DFT results

We ran r²SCAN on Tl4Al3Ge3O12I [P-43n] and found that its magnetic moment per atom is 0.00 μB/atom.
We ran HSE06 on Mn₂SeS [Pmmn, orthorhombic] and found that its calculated minimum direct band gap is 2.14 eV.
We ran PBE on Cu₂B₂S₃ [P31m, trigonal] and found that its formation enthalpy is -0.18 eV per atom.
We ran PBEsol on ZnBeS₂ [P4̄m2, tetragonal] and found that its density ρ is 3.464 g cm⁻³, its average nearest-neighbor distance is 2.170 Å, its unit-cell parameter a is 3.589 Å, its lattice parameter c is 5.156 Å and its average distance from the Be site to its 4 nearest neighbors is 2.128 Å.
We ran r²SCAN on PtZn [P6̄m2, hexagonal] and found that its intrinsic resistivity at 300 K is 5.8 micro-ohm cm.
When wurtzite ZnTe [P6₃mc, hexagonal] (at 4.5 GPa) is calculated with PET-OMAD-S (machine-learned potential) (remark: without LO-TO splitting), the ω_max(Γ) is 211 cm-1. Experiment gives ZnTe (zinc blende, F-43m) at ambient pressure a highest zone-centre phonon of 177 cm⁻¹ (single crystal, 300 K, off-resonance Raman).
When D0a Cu₃Ti is calculated with PBE, the formation enthalpy is -0.10 eV per atom.
When Cu₂Ca₃N₃ [I4/mmm, tetragonal] is calculated with r²SCAN, the density ρ is 3.92 g cm⁻³, the decomposition energy (negative if stable) is 30 meV atom⁻¹, the crystal binding energy relative to isolated atoms is 4.23 eV per atom and the N(E_F) is 0.51 per eV per atom.
When RbB₂F₇ [C2, monoclinic] is calculated with r²SCAN+rVV10, the volume per atom is 13.7 Å^3/atom.
When RuCsO₃ [P6₃/mmc, hexagonal] is calculated with r²SCAN+rVV10, the site magnetic moment (max.) is 1.19 Bohr magnetons, the volume magnetization μ_0M is 0.00 T and the magnetic energy difference ΔE = E_other − E_FM (lowest-energy other order) is -240 meV per magnetic atom.
We ran PET-OMAD-S (machine-learned potential) on ScOs2 [P63/mmc] and found that its volume per atom is 16.3 Å^3/atom.
We ran PBE+D3(BJ) on an isolated sheet of VMoS₃Te [Pm, monoclinic] (2 layers) and found that its cleavage energy E_cl is 0.65 J/m2.
We ran HSE06 on GaCdPS [Pmn2₁, orthorhombic] and found that its calculated band gap is 1.95 eV.
When LuMn2 [Cmcm] is calculated with r²SCAN, the site magnetic moment (max.) is 3.59 Bohr magnetons and the volume magnetization μ_0M is 1.28 T.
When CdCaO₂ [P4/mmm, tetragonal] is calculated with PET-OMAD-S (machine-learned potential), the bulk elastic modulus is 123 GPa.
When BeGa2O4 [Pm] is calculated with r²SCAN, the formation enthalpy is -2.26 eV per atom.
When ThCBr [C2/m] is calculated with r²SCAN+rVV10, from the Fermi surface, the mean plasma frequency is 2.96 eV.
We ran PBEsol on Li2BaSrF6 [P4/mmm] and found that its formation enthalpy is -3.51 eV per atom.
When RbSnAs [P63mc] is calculated with optB86b-vdW, the formation enthalpy is -0.43 eV per atom.
When Ni₄Na₃O₈ [C2/m, monoclinic] is calculated with r²SCAN+U, the density ρ is 4.66 g cm⁻³ and the decomposition energy (negative if stable) is 0 meV atom⁻¹.
When HgPbS₂ [P3m1, trigonal] is calculated with HSE06+D3, the formation enthalpy is -0.37 eV per atom.
We ran r²SCAN on Sn₅GaBa₃H [P3m1, trigonal] and found that its magnetic moment per atom is 0.00 μB/atom.
We ran BLYP on Ag [Fm-3m] and found that its calculated band gap is 0.00 eV. Experiment gives Ag (Fm-3m) a band gap of 0 eV (a metal, no gap).
When zinc-blende GaP is calculated with GW (G₀W₀@LDA), the calculated E_g^dir is 2.665 eV. Measurements on it find a smallest direct gap of 2.76 eV (E0 transition).
When Pd₄Mg₃LiSb₄ [P4̄3m, cubic] is calculated with r²SCAN, the density ρ is 6.70 g cm⁻³, the decomposition energy (negative if stable) is 14 meV atom⁻¹, the crystal binding energy relative to isolated atoms is 3.41 eV per atom and the N(E_F) is 0.36 per eV per atom.
When Ga2AlPSb2 [I-4m2] is calculated with PBEsol, the density ρ is 4.730 g cm⁻³, the average nearest-neighbor distance is 2.531 Å, the unit-cell parameter a is 4.176 Å, the lattice parameter c is 17.75 Å and the average distance from the Sb site to its 4 nearest neighbors is 2.623 Å.
When fluorite-type Sn₂Pt (+3% uniaxial strain along [111], other dimensions held) is calculated with MACE-MPA-0 (machine-learned potential), the strain-induced change in total energy is 7.085 meV atom⁻¹ and the uniaxial stress σ (positive in tension) is 3.183 GPa.
When LuYH3 [Fd-3m] is calculated with r²SCAN, the volume per atom is 13.2 Å^3/atom.
We ran r²SCAN+U+rVV10 on Ga2GeO5 [Cc] and found that its volume per atom is 9.7 Å^3/atom.
We ran r²SCAN on Pd5Au2Tl [P4/mmm] and found that its density ρ is 14.33 g cm⁻³, its crystal binding energy relative to isolated atoms is 3.84 eV per atom and its N(E_F) is 0.52 per eV per atom.
When NaI [Fm3̄m, cubic] is calculated with r²SCAN+D4, the volume per atom is 32.9 Å^3/atom. Experiment gives it a volume of 33.90 Å³/atom (diffraction).
When Al₃FeY₃Ge₂ [P6̄2m, hexagonal] is calculated with r²SCAN, the formation enthalpy is -0.71 eV per atom.